DFT results

compound & space group & system & method & remark & result & experiment \\
\hline
MgNi$_2$AsO$_6$ & P1, No. 1 & - & r²SCAN+U & - & splitting between the top valence band and the next same-spin band 0.28 eV & - \\
Li$_6$NBr$_3$ & Ibca, No. 73 & - & r2SCAN & - & nearest-neighbour bond length d(Li–N) 1.92 Å; nearest-neighbour bond length d(Li–Br) 2.52 Å & - \\
V$_2$O$_5$(001) (P2$_1$/m) grown on Mg$_2$SiO$_4$(101) (Pnma) & - & - & r²SCAN+rVV10 & - & work of separation per unit area 0.66 J/m2; shortest film–substrate distance 1.96 Å; interfacial dipole 1.79 eV & - \\
Ba2Zn2AsSbF2 & P4mm & - & r2SCAN & doubtful: the gap is so narrow that the bands may be crossed or inverted & computed minimum direct band gap 0.124 eV & - \\
strontium lanthanum oxide SrLa$_2$O$_4$ & Cmcm, No. 63 & n-type carriers & r²SCAN with spin–orbit coupling & - & 300 K Seebeck coefficient when doped to 1e+18 carriers per cubic centimeter -484 μV K⁻¹; 300 K Seebeck coefficient when doped to 1e+19 carriers per cubic centimeter -290 μV K⁻¹; 300 K Seebeck coefficient when doped to 1e+20 carriers per cubic centimeter -119 μV K⁻¹; 300 K Seebeck coefficient when doped to 1e+21 carriers per cubic centimeter -30 μV K⁻¹ & - \\
intermetallic DyAgSn & P6$_3$mc, No. 186 & - & r2SCAN & - & nearest-neighbour bond length d(Ag–Sn) 2.80 Å; nearest-neighbour bond length d(Dy–Ag) 3.03 Å & - \\
AgZnGaS3 & Cm & - & r2SCAN & - & shear elastic modulus 26 GPa; Young's modulus (Y) 70 GPa & - \\
cobalt manganese oxide CoMn$_4$O$_8$ & C2/m, No. 12 & calculated at 600 K & r²SCAN+U & - & upper cut-off frequency enclosing 50% of the integrated spectral thermal conductivity κ(ω) 97 cm⁻¹; upper cut-off frequency enclosing 90% of the integrated spectral thermal conductivity κ(ω) 329 cm⁻¹ & - \\
Pb4SSe2Te & P4mm & - & PET-MAD-S 1.6 (machine-learned potential) & - & lowest ω$_{opt}$(Γ) (< 0 if imaginary) -70.72 cm⁻¹ & - \\
V$_5$Si$_3$(100) (I4/mcm) grown on ZrN(100) (Fm-3m) & - & - & r²SCAN+rVV10 & - & work of separation per unit area 4.82 J/m2; shortest film–substrate distance 2.00 Å; contact potential difference Φ(V$_5$Si$_3$) − Φ(ZrN) 1.66 eV & - \\
TaSiAs & P4/nmm & holes & r²SCAN with spin–orbit coupling & The undoped crystal's own electrons and holes change the coefficient by 10 μV/K or more up to 10²¹ per cm³ at 300 K, up to 10²¹ at 600 K and up to 10²¹ at 900 K, and the second set's often at heavier doping and lower temperature too. Those values hang on the overlap, and on giving electrons and holes the same relaxation time. r2SCAN can close a real gap. HSE06 gives these bands no gap & (S²σ/τ)_max at room temperature 2.4 ×10¹⁰ W/(m K² s); (S²σ/τ)_max at T = 600 K 3.0 ×10¹⁰ W/(m K² s); (S²σ/τ)_max at T = 900 K 2.1 ×10¹⁰ W/(m K² s) & - \\
C$_{15}$H$_{11}$IO$_2$S & P-1, No. 2 & - & r²SCAN+rVV10 & - & electric field gradient V$_{zz}$ at S -19.6 ×10²¹ V/m²; EFG asymmetry (S) 0.21; S quadrupolar coupling magnitude 32.9 MHz; highest S NQR frequency 16.6 MHz; electric field gradient V$_{zz}$ at I 108 ×10²¹ V/m²; EFG asymmetry (I) 0.07 & - \\
terbium tin sulfide Tb$_2$SnS$_5$ & Pbam, No. 55 & - & r2SCAN & 4f levels left out & phonon-induced slope of E$_g$(T) at room temperature without thermal expansion -0.34 meV/K; constant-volume zero-point band-gap renormalisation -89 meV; electron-phonon renormalization of the band gap at room temperature (fixed lattice) -153 meV & - \\
ZrV2F8 & C2/m & - & r²SCAN+U & - & Pugh ratio (K/G) 2.54; P-wave velocity V$_P$ 5.16 km s⁻¹; transverse sound velocity 2.62 km s⁻¹; average elastic wave velocity v$_m$ 2.94 km s⁻¹; T$_{Debye}$ 370 K; minimum lattice thermal conductivity κ$_{min}$ 1.0 W/m·K & - \\
intermetallic Th$_2$In & I4/mcm, No. 140 & - & r2SCAN & - & spectral width of the indefinite-permittivity range 0.00 eV; mean ε2 over 800–2500 nm (interband only, no Drude term) 61 & - \\
titanium ruthenium arsenide Ti$_2$Ru$_3$As$_2$ & R3m, No. 160 & calculated at 600 K & r2SCAN & - & phonon frequency at 50% of cumulative κ$_{lat}$ (grain size 100 nm) 107 cm⁻¹; phonon frequency at 90% of cumulative κ$_{lat}$ (grain size 100 nm) 194 cm⁻¹ & - \\
lanthanum bismuth oxide La$_2$BiO$_5$ & P2$_1$/c, No. 14 & - & r2SCAN & - & per-atom electron population of the occupied La(5d) states 1.1; centre of gravity of the occupied La 5d states with respect to the Fermi energy -3.06 eV; per-atom electron population of the occupied La(4f) states 0.2; centre of gravity of the occupied La 4f states with respect to the Fermi energy -2.14 eV; per-atom electron population of the occupied Bi(6s) states 1.4; centre of gravity of the occupied Bi 6s states with respect to the Fermi energy -9.06 eV & - \\
intermetallic Hf$_2$ZrPt$_2$ & P4/mbm, No. 127 & - & r2SCAN & - & worst-axis resistivity scaling figure of merit ρ$_0$ × λ 23.7 ×10⁻¹⁶ Ω m² & - \\
Y3AgAl3Si2 & P-62m & - & r2SCAN & - & nearest-neighbour bond length d(Al–Si) 2.69 Å; nearest-neighbour bond length d(Ag–Al) 2.73 Å; nearest-neighbour bond length d(Y–Ag) 2.90 Å & - \\
intermetallic Mn$_3$Sn & Fm-3m, No. 225 & -4.5% [001] uniaxial strain & r²SCAN+rVV10 & not the ground state & total magnetic moment per atom 2.7 μB/atom & - \\
Ba2SrBi2 & P-3m1 & at 600 K & r²SCAN+rVV10 & - & upper cut-off frequency enclosing 50% of the integrated spectral thermal conductivity κ(ω) 24 cm⁻¹; upper cut-off frequency enclosing 90% of the integrated spectral thermal conductivity κ(ω) 67 cm⁻¹ & - \\
intermetallic Fe$_5$Ga & Cmmm, No. 65 & - & HSE06 & doubtful & atomic volume 13 A^3/atom & - \\
B7N5P2 & R3m & -0.75% biaxial strain in the (11-20) plane & r2SCAN & - & atomic volume 7 A^3/atom & - \\
α-cristobalite GeO$_2$ & P4$_1$2$_1$2, No. 92 & hydrogen at an interstitial site, growth conditions most conducive to defect formation & r²SCAN with HSE06 band edges & - & ΔE$_f$(q = +1) with the Fermi energy at the VBM -2.50 eV; ΔE$_f$(q = -1) with the Fermi energy at the VBM 6.85 eV & - \\
HfNb$_3$(PO$_4$)$_6$ & R3, No. 146 & - & HSE06 & - & computed minimum vertical gap between the valence and conduction bands 0.90 eV & - \\
rubidium strontium protactinium selenide Rb$_2$SrPaSe$_4$ & P2/m, No. 10 & - & r²SCAN+rVV10 & - & atomic volume 33 A^3/atom & - \\
silver indium telluride AgInTe$_2$ & P-4m2, No. 115 & - & HSE06 & - & computed minimum vertical gap between the valence and conduction bands 0.69 eV; computed E$_g$ (with SOC) 0.45 eV; computed minimum direct band gap with spin-orbit coupling 0.45 eV & AgInTe2 (I-42d): smallest direct gap = 1.12 eV (300 K, absorption), band gap = 0.96 eV \\
barium lanthanum nickel arsenide BaLaNi$_2$As$_2$ & P-3m1, No. 164 & - & r2SCAN & - & nearest-neighbour bond length d(Ni–As) 2.40 Å; nearest-neighbour bond length d(La–Ni) 3.14 Å; nearest-neighbour bond length d(Ba–As) 3.39 Å & - \\
barium tungsten oxide Ba$_3$W$_2$O$_9$ & R-3c, No. 167 & interstitial oxygen & r²SCAN with HSE06 band edges & further charges may be stable & (2+/+) CTL above the VBM 0.52 eV; (2+/+) CTL below the CBM 4.49 eV; (+/0) CTL above the VBM 1.31 eV; (+/0) CTL below the CBM 3.70 eV & - \\
cadmium zinc telluride CdZn$_2$Te$_3$ & Cc, No. 9 & +1.5% (001) biaxial strain, out-of-plane dimension fixed & PBEsol & without LO-TO splitting & highest-frequency Γ mode without LO–TO splitting 172 cm⁻¹ & - \\
Rb$_2$Pu$_3$O$_8$(SeO$_3$)$_2$ & P-1, No. 2 & - & r²SCAN+U & - & per-atom electron population of the occupied Se(4p) states 2.1; mean energy of the filled selenium 4p states measured from the valence band edge -4.87 eV; per-atom electron population of the occupied O(2p) states 4.5; mean energy of the filled oxygen 2p states measured from the valence band edge -2.73 eV & - \\
wurtzite ZnSe & P6$_3$mc, No. 186 & copper atom occupying a zinc lattice site & r²SCAN with HSE06 band edges & further charges may be stable & E$_{ZPL}$ (electron capture, initial charge 0) 1.35 eV; Franck-Condon shift d$_{FC}$ for capture of an electron by a center of charge 0 0.20 eV; average phonon energy ⟨ħω⟩ for electron trapping at a defect of charge 0 21 meV; lower bound on the HR factor for electron capture at charge 0 9.1; classical barrier for electron capture by multiphonon emission at a center of charge 0 1.72 eV; peak emission energy E$_{em}$ for electron capture at charge 0 (if radiative) 1.16 eV & - \\